orthorhombic yttrium manganese aluminum carbide YMn2AlC (Cmcm, no. 63) by r2SCAN meta-GGA -> mean atoms-in-molecules (AIM) charge on Y 1.78 e, mean atoms-in-molecules (AIM) charge on Mn -0.36 e, mean atoms-in-molecules (AIM) charge on Al 0.55 e, mean atoms-in-molecules (AIM) charge on C -1.61 e
monoclinic Ca2Rh2In3Sn intermetallic (Cm, no. 8) by r2SCAN meta-GGA -> modulus of rigidity 31.8 GPa, Young's modulus of elasticity 83.2 GPa, Poisson ratio 0.31, crystallographic density D_x 7.00 g/cm³, bulk modulus 71.2 GPa, universal anisotropy factor A_U 0.91
triclinic C4H8AsOPS2 (P-1, no. 2) by r2SCAN+rVV10 -> modulus of rigidity 8.2 GPa, Young's modulus of elasticity 20.8 GPa, Poisson ratio 0.26, crystallographic density D_x 2.11 g/cm³, bulk modulus 14.5 GPa, universal anisotropy factor A_U 1.9
hexagonal calcium magnesium hydride Ca4Mg3H14 (P-62m, no. 189) by r2SCAN meta-GGA -> energy above hull (E_hull) 1 meV/atom, cohesive energy E_c 2.70 eV/atom, crystallographic density D_x 1.79 g/cm³
BaLiSi (P63/mmc) by r2SCAN meta-GGA (remark: doubtful: it relaxed to a cell whose proportions differ from the given one's by over 8%) -> incompressibility 28 GPa
tetragonal KTi4SiO2Te2 (P4/mmm, no. 123) by r2SCAN meta-GGA -> theoretical energy gap 0.00 eV
(10-11) rhombohedral rhodium selenide Rh3Se8 surface (R-3, no. 148), terminated by 2 Se, with 2 Rh beneath by r2SCAN meta-GGA -> WF 4.66 eV
tetragonal platinum nickel germanide PtNiGe (P4/nmm, no. 129) by PET-OMat-S (machine-learned potential) -> incompressibility 183 GPa
monoclinic Sb3Se4 (C2/m, no. 12) by r2SCAN+rVV10 -> second-order elastic constant C44 24.3 GPa, second-order elastic constant C55 14.3 GPa, second-order elastic constant C66 14.3 GPa, second-order elastic constant C15 -2.2 GPa, second-order elastic constant C25 9.2 GPa, second-order elastic constant C35 4.5 GPa
Pd2Au (I4/mmm) by r2SCAN meta-GGA -> perceptual lightness L* 84, redness (a*) 0.00, b* 6, chroma C* 6
monoclinic ordered Sb2Te1.5Se1.5 (Cm, no. 8) by HSE06 + SOC -> undoped electrical conductivity normalised by relaxation time τ (third principal axis, 300 K) 0.12 ×10¹⁸ per Ω m s, undoped electrical conductivity normalised by relaxation time τ (third principal axis, 600 K) 0.38 ×10¹⁸ per Ω m s, undoped electrical conductivity normalised by relaxation time τ (third principal axis, 900 K) 0.83 ×10¹⁸ per Ω m s
Cs2AgPu3O12 (R-3m) by r2SCAN+U -> magnetization M 0.06 μB/atom
amorphous Sb58Ge5S28Se9 by r2SCAN+rVV10 (remark: a learned potential made the glass) -> dens. 5.107 g/cm³, Young's modulus of elasticity 26.223 GPa, ⟨CN⟩ 2.767, average bond length 2.675 Å, formation energy -0.057 eV/atom
VW2S4 (C2/m) by r2SCAN meta-GGA (remark: without LO-TO splitting) -> highest phonon wavenumber at q = 0 (without LO–TO splitting) 409 cm⁻¹
tetragonal TaRh intermetallic (P4/mmm, no. 123) by DFT-LDA -> electronic density of states near the Fermi level (within about 0.4 eV) 0.781 states/eV per atom
hexagonal aluminum titanium nitride AlTi4N3 (P6_3/mmc, no. 194) by r2SCAN meta-GGA -> one-dimensional rms displacement of Al atoms at 0 K 0.052 Å, one-dimensional rms displacement of Ti atoms at 0 K 0.037 Å, one-dimensional rms displacement of N atoms at 0 K 0.048 Å
P42/mnm IrO2(100) on P42/mnm ZnSb2O6(100) by r2SCAN+rVV10 (remark: this method failed a lab check: work of separation) -> work of interfacial separation 3.87 J m-2
Zr2Ga on 4H-SiC(000-1) by r2SCAN with HSE06 band edges (remark: this method failed its lab check) -> barrier height Φ_Bn 1.51 eV, barrier height Φ_Bp 1.63 eV
tetragonal potassium sodium cerium fluoride K2NaCeF8 (I-4m2, no. 119) by r2SCAN meta-GGA -> NN Ce–F separation 2.27 Å, NN Na–F separation 2.51 Å, NN K–F separation 2.63 Å
Ca4NF5 (Immm), at 600 K by r2SCAN meta-GGA -> κ_ph 2.4 W m⁻¹ K⁻¹, isotope-pure lattice thermal conductivity (LTC) 2.4 W m⁻¹ K⁻¹, κ_L at 100 nm grain size 2.2 W m⁻¹ K⁻¹, phonon thermal diffusivity D_ph 0.90 mm²/s, ρc_v 2.68 MJ/(m³ K), mode-heat-capacity-weighted average anharmonic linewidth as a percentage of frequency 6.7
cubic TiTaWCu intermetallic (F-43m, no. 216) by SCAN+rVV10 -> volume 15.2 Å³/atom
orthorhombic ordered AgCl0.5I0.25Br0.25 (Aem2, no. 39) by GFN1-xTB (tight binding) (remark: doubtful) -> hole effective mass (harmonic mean over directions) 1.160 mₑ
ZrTaSn (I4/mmm) by r2SCAN meta-GGA -> electronic density of states at the Fermi level N(E_F) 0.45 per eV per atom
monoclinic CuInGa3 intermetallic (P2_1/m, no. 11) by r2SCAN meta-GGA -> electronic density of states at the Fermi level N(E_F) 0.32 per eV per atom
(01-12) rhombohedral calcium hafnium sulfide CaHf4S8 surface (R-3m, no. 166), terminated by 2 S, with CaHf2 beneath by r2SCAN meta-GGA -> WF 3.68 eV
orthorhombic hafnium molybdenum nitride HfMoN2 (Pnma, no. 62) by HSE06 hybrid DFT -> theoretical energy gap 0.00 eV
tetragonal Rb3Na2Cl3F2 (I4/mmm, no. 139) by r2SCAN+rVV10 -> volume 25.6 Å³/atom
monoclinic actinium manganese gallium oxide Ac3MnGa2O9 (C2/m, no. 12) by r2SCAN + SOC -> orbital moment of Mn with magnetisation in the [1 0 −0.79] direction -0.021 Bohr magnetons, orbital moment of Mn with magnetisation in the [0.40 0 1] direction -0.002 Bohr magnetons
cubic CuGaAl intermetallic (F-43m, no. 216) by DFT (PBEsol) -> elastic stiffness coefficient c44 58.64 GPa, ħω_p (directional average) 8.300 eV, mean ρ_0 × λ over crystal directions 9.036 10⁻¹⁶ Ω m², VRH Poisson's ratio 0.296, longitudinal sound speed in the polycrystalline material 5.353 km/s, shear sound speed (polycrystalline) 2.883 km/s
alpha-Ge3N4, point defect Al_{Ge}, site 6c at 0.09 0.83 0.3 by r2SCAN with HSE06 band edges -> ε(−/0) − E_v 0.92 eV, E_c − ε(−/0) 2.88 eV
Au2Al (Pnma) by r2SCAN meta-GGA -> DOS at E_F with SOC 0.20 per eV per atom
cubic tantalum carbide Ta2C (Fd-3m, no. 227) by PET-MAD-S 1.6 (machine-learned potential) -> formation energy per atom -0.64 eV/atom [experiment: Ta2C (P-3m1): formation enthalpy -200 kJ/mol (derived from data at 1,740 to 1,900 K, at 298 K, from equilibrium pressures of CO)]